Calculated properties

Compound	Theory	Intrinsic resistivity at 300 K [μΩ·cm]	lab value
beta1-Ni3Si	r²SCAN	36.0	resistivity 80 μΩ cm (295 K, lower end of the range 80–90 quoted in a review's table)